Simulation summary

Calculations on InScY6N8 (P2/m, No. 10) (uniaxial strain ε = +1.6% along [100]) with hybrid DFT (HSE06) yield a calculated Eg^dir of 1.466 eV.
Calculations on Cd4MgS4Te (R3m, No. 160) (uniaxial strain ε = +2.4% along [0001]) with TASK yield a calculated Eg^dir of 1.204 eV.
With TPSSh, we obtain for macedonite (TiPbO3) ((110)-plane biaxial strain: +2%, cell clamped out of plane) a calculated Eg^dir of 3.694 eV.
Calculations on HgF2 (Pnma, No. 62) (+3% strain along [100], no Poisson relaxation) with hybrid DFT (HSE06) yield a calculated Eg^dir of 2.715 eV, an E(ε) − E(0) of 4.228 meV/atom and a σ_uniaxial (tensile > 0) of 3.255 GPa.
With DFT (r2SCAN), we obtain for TlLiS (P3m1, No. 156) (sheared by +2.25% between the [0001] and [1-100] axes) a calculated Eg^dir of 2.394 eV.
With DSH, we obtain for KRb4H5 (R-3m, No. 166) (-2% biaxial strain parallel to (0001)) a calculated Eg^dir of 5.851 eV.
Calculations on Cd5MgSe6 (C222, No. 21) with hybrid DFT (HSE06) yield a calculated Eg^dir of 1.827 eV.
With hybrid DFT (HSE06), we obtain for Pt4K2SeS5 (Cm, No. 8) (cell parameters taken from Rb2Pt4SeS5) a calculated Eg^dir of 2.211 eV.
With r2SCAN50, we obtain for Zn5S2Se3 (Imm2, No. 44) a calculated Eg^dir of 5.283 eV. In experiments on ZnS0.4Se0.6 (alloy, F-43m), the band gap is 2.83 eV (film, optical transmittance).
With DFT (PBEsol), we obtain for Mg3HgS2Te2 (R3m, No. 160) a calculated Eg^dir of 0.219 eV.
With DFT (PBEsol), we obtain for Cd6HgSeTe6 (R3m, No. 160) (remark: doubtful: the gap is so narrow that the bands may be crossed or inverted) a calculated Eg^dir of 0.036 eV.
Calculations on Ta2BaSe2S4 (Cm, No. 8) with GW (G0W0 from PBEsol) yield a calculated Eg^dir of 2.073 eV.
With HSE06+D3, we obtain for CO2 (Pbcn, No. 60) (under 4 GPa) a calculated Eg^dir of 8.587 eV.
With DFT (LDA), we obtain for TaIrGe (F-43m) (+2% biaxial strain in the (110) plane, other dimensions held) a calculated Eg^dir of 1.328 eV.
Calculations on CaAg2Te2 (P-3m1) with r2SCANh yield a calculated Eg^dir of 1.967 eV.
With r2SCANh, we obtain for HfBa2Se4 (P2_1/m, No. 11) (sheared by +3.38% between the [100] and [010] axes) a calculated Eg^dir of 3.104 eV.